We ran r²SCAN on La3AuZn3 (Imm2) and found that its computed band gap with spin-orbit coupling is 0.00 eV.
We ran r²SCAN on orthorhombic CuNi3 (Imm2, #44) and found that its interband ε2 (3 eV) is 10 and its interband ε2 (5 eV) is 4.8.
We ran r²SCAN on orthorhombic PbBaGeO4 (P2_12_12_1, #19) and found that its rms displacement along one axis at 0 K (Ba) is 0.038 Å, its rms displacement along one axis at 0 K (Pb) is 0.037 Å, its rms displacement along one axis at 0 K (Ge) is 0.037 Å and its rms displacement along one axis at 0 K (O) is 0.065 Å.
When tetragonal CuSrO2 is calculated with HSE06, the electronic permittivity is 4.94, the refractive index is 2.22, the birefringence is 0.455, the reflectance below the gap is 0.144 and the electronic polarisability is 7.13 Å³ per formula unit.
When tetragonal Ga2ZnCuCa (I-4m2, #119) is calculated with r²SCAN, the electrons per atom (filled shells, Ga 4p) is 3.0 and the band centre from the Fermi level (filled shells, Ga 4p) is -2.57 eV.
We ran r²SCAN on the Ru host with Mn solute at T = 600 K and found that its free energy of segregation to grain boundaries is -0.323 eV, its segregation energy at the deepest site is -0.356 eV and its volume added per dissolved atom is -0.352 Å³.
When trigonal B2Al4P5As (P3m1, #156) (+1.5% biaxial strain in the (0001) plane, other dimensions held) is calculated with HSE06, the lowest optical phonon at the zone centre (negative if imaginary) is 63.67 cm⁻¹.
When a neutral Ge-on-Pd antisite in WPdNi2Ge2 (P4mm) (24-atom cell) is calculated with HISS, the density of states within about 0.4 eV of the Fermi level is 0.323 states/eV per atom.
We ran r²SCAN on a neutral vacant arsenic site in GaAs (gallium arsenide) (As-rich) and found that its unrelaxed formation energy is 4.15 eV.
When FeS2 (C2/m) is calculated with r²SCAN, the electron mass (at 12° from a) is 0.79 m_e, the electron mass (along b) is 1.4 m_e and the electron mass (at 12° from the normal to the ab plane) is 3.9 m_e.
When the (011) surface of orthorhombic In2Ba (Imma, #74) (top layer Ba, then In) is calculated with r²SCAN, the work function is 2.70 eV.
When orthorhombic CuSr (Cmcm, #63) is calculated with PBEsol (remark: without LO-TO splitting), the highest zone-center phonon is 172 cm-1.
When cubic NiNp (Fd-3m, #227) is calculated with r²SCAN, the sizes of spin moments (with spin-orbit coupling, Np) is 1.99 μB and the sizes of spin moments (with spin-orbit coupling, Ni) is 0.19 μB.
When trigonal HfSe2 (hafnium diselenide) (P-3m1, #164) (temperature: 600, bands: hse06, carriers: holes, doping: 19) is calculated with strained cells' levels (r2SCAN, without spin-orbit coupling), the holes' deformation potential is 3.1 eV.
When interstitial potassium in monoclinic Al2K3As3 (P2_1/m, #11) is calculated with r2SCAN+rVV10 with HSE06 band edges, the transition level above valence band (+1/0) is 2.05 eV and the transition level below conduction band (+1/0) is 0.04 eV.
We ran r2SCAN with HSE06 band edges on S vacancy in MgZnSeS (P3m1) (in the growth that favours it most) (remark: further charges may be stable) and found that its formation energy with Fermi level at valence band top (charge +2) is -1.92 eV and its formation energy with Fermi level at valence band top (charge 0) is 2.15 eV.
We ran vdW-DF-cx on HgPbTe2 (P-4m2) and found that its formation energy is -0.02 eV/atom.
We ran r²SCAN on cubic rhenium trioxide and found that its elastic constant (C11) is 684 GPa, its elastic constant (C12) is 58.7 GPa and its elastic constant (C44) is 75.0 GPa. When it is measured, the C11 is 570 GPa (ReO3 type, single crystal, 303 K, free vibration resonance), the C12 is 7 GPa (ReO3 type, single crystal, 303 K, free vibration resonance) and the C44 is 68 GPa (ReO3 type, single crystal, 303 K, free vibration resonance).
When Cs2PtI6 (Fm-3m) is calculated with HSE06, the computed band gap is 1.15 eV. When it is measured, the optical gap is 1.3 eV (powder, UV-vis-NIR with integrating sphere).
When rhombohedral Na2CrO4 (sodium chromate) (R-3, #148) (+1% biaxial strain in the (0001) plane) is calculated with PET-OMat-S (machine-learned potential), the energy relative to the unstrained cell is 0.312 meV/atom and the mean in-plane stress, positive in tension is 0.299 GPa.
We ran HSE06 on tetragonal Be2Li3As2Cl (I4/mmm, #139) and found that its computed least direct gap is 2.01 eV.
When orthorhombic WNbS4 (Pmmn, #59) is calculated with r2SCAN+D4, the barrier to sliding is 1.52 meV/Å² and the barrier to sliding, at the harder gap if there are two is 1.52 meV/Å².
We ran r²SCAN on Sr3Pd3Sn (Cmcm) and found that its colour CIELAB (L*) is 75, its colour CIELAB (a*) is 3, its colour CIELAB (b*) is 3 and its colour CIELAB (C*) is 5.
When YIG (YIG) is calculated with B3LYP, the computed band gap is 3.30 eV. When it is measured, the band gap is 3.0 eV.